Computed values

crystal & symmetry & case & method & remark & result & experiment \\
\hline
tetragonal Ag$_{2}$MgGeO$_{4}$ (100) & I$\bar{4}$ & - & HSE06, as a correction to r2SCAN+rVV10 & - & surface ionisation potential at the HSE06 level 7.53 eV; surface electron affinity (EA) from the HSE06 hybrid functional 5.55 eV & - \\
tetragonal ScIn(PO$_{4}$)$_{2}$ (110) & I$\bar{4}$m2 & 2 O termination above ScP, from the bulk band edges & r2SCAN & - & valence band maximum below the vacuum level 8.6 eV & - \\
tetragonal CoNiSi$_{4}$ & P4/mmm & isolated Sr solute atom & r2SCAN & it replaces Si & heat of solution ΔH$_{sol}$ at the solubility limit 5.57 eV; change in volume on solute incorporation 21.4 Å³ per solute atom & - \\
BaInO3 & Pm-3m & - & HSE06 & - & calculated bandgap E$_{g}$ for a single spin orientation 4.70 eV & - \\
Ba(OH)I & Pnma & K on Ba's site & r2SCAN+rVV10 with HSE06 band edges & further charges may be stable & zero-phonon energy for electron capture at a centre of charge 0 4.11 eV; relaxation energy E$_{rel}$ (electron capture, initial charge 0) 1.66 eV; average phonon energy ⟨ħω⟩ for electron trapping at a defect of charge 0 29 meV; lower limit on the Huang–Rhys factor for electron capture by a center of charge 0 57.4; classical barrier height E$_{b}$ for radiationless electron capture at defect charge 0 0.90 eV; peak emission energy E$_{em}$ for electron capture at charge 0 (if radiative) 2.44 eV & - \\
tetragonal La$_{2}$MgZn$_{3}$Ga$_{4}$ & P$\bar{4}$m2 & - & r2SCAN & - & imaginary part of the interband dielectric function at 0.5 eV 49; imaginary part of the interband dielectric function at 0.75 eV 34; imaginary part of the interband dielectric function at 1 eV 30; imaginary part of the interband dielectric function at 1.25 eV 26; imaginary part of the interband dielectric function at 1.5 eV 25; imaginary part of the interband dielectric function at 2 eV 24 & - \\
tetragonal Ta$_{2}$PdSb$_{3}$ & P$\bar{4}$m2 & - & r2SCAN & - & volume 20 Å3/atom & - \\
rhombohedral Bi$_{3}$SbTe$_{6}$ & R$\bar{3}$m & I$_{\mathrm{Te}}$ defect, Wyckoff position 3a at (0, 0, 0), chemical potentials most favourable to the defect & r2SCAN+rVV10 with HSE06 band edges & further charges may be stable & formation energy in the 0 charge state with the Fermi level at the valence band maximum 1.08 eV & - \\
NiAs-type CuSn & - & - & r2SCAN with the coupling to phonons & - & electronic specific heat coefficient γ calculated with r2SCAN 1.97 mJ/(mol K²) & - \\
orthorhombic Y$_{3}$AgPd$_{2}$Si$_{2}$Ge & Amm2 & +1% axial strain in the [100] direction & PBEsol+DMFT & - & largest screened d-shell local moment in the paramagnetic phase 0.036 μ_B; largest instantaneous d-shell magnetic moment 0.768 μ_B; m*/m$_{band}$ 1.011 & - \\
rhombohedral In$_{4}$GaN$_{5}$ & R3m & - & LC-ωPBE & - & calculated width of the largest electronic gap close to E$_{F}$ 6.067 eV; calculated highest occupied to lowest unoccupied eigenvalue gap 6.067 eV & Ga0.2In0.8N (alloy, P63mc): band gap 0.98 eV (film, 10 K, photoluminescence) \\
tetragonal Sc$_{2}$Pt$_{2}$Ag & P4/mbm & - & r2SCAN & - & electric field gradient V$_{zz}$ at Sc 3.34 ×10²¹ V/m²; η$_{Q}$(Sc) 0.07; Sc quadrupolar coupling constant C$_{Q}$ (absolute value) 17.8 MHz; maximum scandium nuclear quadrupole resonance (NQR) frequency 3.81 MHz; electric field gradient V$_{zz}$ at Ag 11.3 ×10²¹ V/m²; η$_{Q}$(Ag) 0.00 & - \\
orthorhombic Nb$_{2}$FeIr$_{5}$ & Amm2 & 193Ir Mössbauer spectrum & r2SCAN & - & mean IS (vs. metallic Ir) 0.76 mm/s & - \\
amorphous 73.6In$_{2}$O$_{3}$–15.1Ga$_{2}$O$_{3}$–11.3ZnO (mol%) & - & - & r2SCAN+rVV10 & a learned potential made the glass & mass density ρ$_{m}$ 6.553 g/cm^3; Young's modulus E 107.620 GPa; cation coordination number (mean) 5.364; mean bond length 2.111 Å; energy of formation ΔE$_{f}$ -1.805 eV/atom & - \\
monoclinic NiP$_{2}$ & - & - & HSE06+D3 & D3 may have made this false & ΔE$_{f}$ -0.6 eV/atom & formation enthalpy -129 kJ/mol (powder, thermochemical tables) \\
monoclinic NaAl(SO$_{4}$)$_{2}$ & C2/m & - & r2SCAN & - & effective mass of holes at 31° to the c-axis 1.5 m0; b-axis hole effective mass 1.5 m0; hole eff. mass (31° from bc-plane normal) 22 m0 & - \\